OFR2 gives HoN (Fm-3m) (remark: 4f levels left out) a calculated band gap E<sub>g</sub> of 0.11 eV. Experimentally, HoN (Fm-3m) has a smallest direct gap of 1.48 eV (film, optical spectroscopy).

hybrid DFT (HSE06) gives Ca<sub>5</sub>Te<sub>3</sub>O<sub>14</sub> (Cmce) a calculated band gap E<sub>g</sub> of 3.70 eV.

r2SCANh predicts that Ga<sub>2</sub>SeS (P3m1) (+1.5% axial strain in the [1-100] direction) has a calculated band gap E<sub>g</sub> of 2.15 eV.

DFT (r2SCAN) gives intermetallic Ca<sub>2</sub>AuGa<sub>3</sub> (Cm) (-2.4% axial strain in the [001] direction) a calculated band gap E<sub>g</sub> of 0.00 eV.